| compound | space group | system | functional | remark | result | measured |
|---|---|---|---|---|---|---|
| La7CoCl12 | R-3 | - | r2SCAN+rVV10 | - | ΔEf -2.26 eV atom⁻¹ | - |
| AsMg₃P | No. 11 | - | r2SCAN+rVV10 | - | electron effective mass m* 0.42 m0 | - |
| ScMg2Zn | I4/mmm | - | r2SCAN | - | volume 20.2 Å3/atom | - |
| Gd3Si2S8Br | C2/c | - | r2SCAN | - | paramagnetic Curie–Weiss temperature 2.3 K | - |
| HgIn(101̄4) [R3̄m]/ZrSiO₄(110) [I4₁/amd] | - | - | r2SCAN+rVV10 | this method failed a lab check: work of separation | W_sep 0.57 J/m^2 | - |
| CaN₃W | No. 12 | - | r2SCAN | - | modulus of rigidity 43 GPa; elastic modulus 116 GPa | - |
| Bi₂NbTi₅(100) slab | No. 115 | outermost layer Ti₂Bi, subsurface Ti | r2SCAN | - | WF 3.71 eV | - |
| Cl₆LiPuRb₂ | No. 225 | - | r2SCAN+rVV10 | - | electron effective mass m* 30.00 m0 | - |
| CaGaSn | No. 194 | - | r2SCAN | - | average Bader volume per Ca atom 15.1 Å³; average Bader volume per Ga atom 23.6 Å³; average Bader volume per Sn atom 38.0 Å³ | - |
| MoTi₆Zn₅ | No. 65 | - | r2SCAN | - | CIELAB lightness L* 78; CIE a* 0.00; CIELAB b* -1; CIELAB chroma 1 | - |
| RbS₂Sb | No. 2 | substitutional N impurity at the S site (N_S), Wyckoff 2i, x = 0.29, y = 0.38, z = 0.62, growth conditions giving the defect its lowest formation energy | r2SCAN+rVV10 with HSE06 band edges | - | E_form (EF at midgap) 2.58 eV | - |
| amorphous Ti74Hf19Ba7 oxide | - | - | r2SCAN+rVV10 | a learned potential made the glass | harmonic phonon specific heat at 500 K 0.586 J g⁻¹ K⁻¹; harmonic phonon specific heat at 600 K 0.608 J g⁻¹ K⁻¹ | - |
| alpha-SnO | P4/nmm | (001) surface, ending in Sn over 2 O | r2SCAN+rVV10 | - | Δz of surface Sn (positive away from the slab center) 0.02 Å | - |
| CrN₅Ra₅ | No. 12 | - | r2SCAN+rVV10 | - | κL along a at 300 K (BTE, r2SCAN) 2.75 W m⁻¹ K⁻¹; b-axis lattice thermal conductivity at 300 K from the Boltzmann transport equation with r2SCAN 2.51 W m⁻¹ K⁻¹; c-axis κ_lat at 300 K from first-principles Boltzmann transport (r²SCAN) 1.18 W m⁻¹ K⁻¹; Λ at κ_cum/κL = 0.5 (r2SCAN phonon BTE, 300 K) 57.0 nm; mean κ_lat at 300 K with no phonon–isotope scattering (r2SCAN phonon BTE) 2.14 W m⁻¹ K⁻¹; r2SCAN BTE 4ph share of heat-carrying phonon scattering at T = 300 K 4.9 % | - |
| Li₆P₄W | No. 186 | - | r2SCAN | - | zz component of the W electric-field-gradient tensor in its principal axis system 0.054 ×10²¹ V/m²; EFG asymmetry parameter η at the W site 0.00 | - |
| AgSe₂Tl | No. 162 | HSE06-optimized structure | HSE06 with spin-orbit coupling | - | calculated E_gap 0.00 eV | AgSe2Tl (phase not stated): band gap = 0.72 eV |
| AsCuPZr₂ | No. 156 | 4/4 superlattice | PET-MAD-S 1.6 (machine-learned potential) | - | ΔEf -1.08 eV atom⁻¹ | - |
| As2Se3 | P-3m1 | - | r2SCAN with spin–orbit coupling | The undoped crystal's own electrons and holes change the coefficient by 10 μV/K or more up to 10¹⁸ per cm³ at 600 K and up to 10¹⁹ at 900 K, and the second set's often at heavier doping and lower temperature too. Those values, of which some even have their sign reversed, hang on the gap, and on giving electrons and holes the same relaxation time. r2SCAN usually makes a gap too narrow. HSE06 gives these bands a gap of 0.83 eV | undoped thermopower at 600 K with ∇T along a -259 μV K⁻¹; undoped thermopower at 900 K with ∇T along a -153 μV K⁻¹; Sc (undoped, 600 K) 185 μV K⁻¹; Sc (undoped, 900 K) 112 μV K⁻¹ | - |
| BiCsO₂ | No. 15 | - | r2SCAN | - | modulus of rigidity 12.1 GPa; elastic modulus 31.0 GPa; negative ratio of transverse to axial strain 0.28; mass density 6.32 g/cm^3; bulk modulus B 19.1 GPa; universal anisotropy index (5G_V/GR + KV/KR − 6) 3.2 | - |
| Au₂BaBi₂ | No. 129 | - | r2SCAN+rVV10 | - | electron occupation of the 5p subshell per barium atom 6.0; Ba 5p-band center vs. EF (occupied states) -14.13 eV; electron occupation of the 5d subshell per gold atom 9.7; Au 5d-band center vs. EF (occupied states) -4.71 eV; electron occupation of the 6s subshell per bismuth atom 1.9; Bi 6s-band center vs. EF (occupied states) -11.17 eV | - |
| C₂₀H₁₈O₈ | No. 2 | - | r2SCAN+rVV10 | - | VB1–VB2 splitting 0.70 eV | - |
| A15 CoV₃ | - | - | LDA | - | electronic density of states near the Fermi level (within about 0.2 eV) 0.812 states/eV per atom | - |
| Ag₃O(101̄0) slab | No. 162 | outermost layer O, subsurface 2 Ag | r2SCAN | - | WF 4.98 eV | - |
| AgBr₄CaCs | No. 11 | - | HSE06 | - | calculated minimum direct band gap 4.47 eV; bandgap calculated with spin–orbit coupling (SOC) 4.39 eV | - |
| AlCu₂InS₄ | No. 121 | - | PBEsol | - | min. optical phonon freq. at Γ (imag. as negative) 70.59 cm^-1; direction-averaged lattice contribution to the thermal conductivity at 300 K 9.107 W m⁻¹ K⁻¹; lattice thermal conductivity perpendicular to the c axis at 300 K 9.345 W m⁻¹ K⁻¹; average κL at 300 K (isotopically pure) 9.179 W m⁻¹ K⁻¹ | - |
| CoIrNiTa | No. 47 | - | r2SCAN | - | shortest Ni–Ir distance 2.63 Å; shortest Ta–Co distance 2.63 Å | - |
| Al₇Ir₅Y₆ | No. 193 | - | r2SCAN | - | imaginary part of the dielectric constant due to interband transitions at 0.5 eV 64; imaginary part of the dielectric constant due to interband transitions at 0.75 eV 44; imaginary part of the dielectric constant due to interband transitions at 1 eV 25; imaginary part of the dielectric constant due to interband transitions at 1.25 eV 23; imaginary part of the dielectric constant due to interband transitions at 1.5 eV 24; imaginary part of the dielectric constant due to interband transitions at 2 eV 21 | - |
| ZrW2O8 | P-3m1 | electrons | r2SCAN with spin–orbit coupling | - | Seebeck coefficient α for a doping density of 1e+18/cm³ at 600 K -638 μV K⁻¹; Seebeck coefficient α for a doping density of 1e+19/cm³ at 600 K -440 μV K⁻¹; Seebeck coefficient α for a doping density of 1e+20/cm³ at 600 K -254 μV K⁻¹; Seebeck coefficient α for a doping density of 1e+21/cm³ at 600 K -108 μV K⁻¹ | - |
| MgZn2Se3 | I-4m2 | -2% biaxial strain in the (001) plane | PBEsol | - | min. optical phonon freq. at Γ (imag. as negative) 45.45 cm^-1; direction-averaged lattice contribution to the thermal conductivity at 300 K 11.49 W m⁻¹ K⁻¹; lattice thermal conductivity perpendicular to the c axis at 300 K 12.89 W m⁻¹ K⁻¹; average κL at 300 K (isotopically pure) 11.96 W m⁻¹ K⁻¹ | unstrained MgZn2Se3 (alloy, P63mc): thermal conductivity = 2.287 W/(m K) (295 K, photopyroelectric calorimetry) |
| As₂₃Cu₄₄Sr₇ | No. 225 | - | r2SCAN | - | wavelength of the reflectance dip 690 nm; reflectance at the local minimum of the reflection spectrum 38 % | - |
| N₃PSr₂ | No. 64 | 600 K | r2SCAN | - | cutoff frequency for 50% of the phonon heat transport 61 cm^-1; cutoff frequency for 90% of the phonon heat transport 358 cm^-1 | - |
| Fe₄RhTa | No. 216 | - | r2SCAN | - | modulus of rigidity 87.9 GPa; elastic modulus 229 GPa; negative ratio of transverse to axial strain 0.30; mass density 10.9 g/cm^3; bulk modulus B 193 GPa; universal anisotropy index (5G_V/GR + KV/KR − 6) 0.17 | - |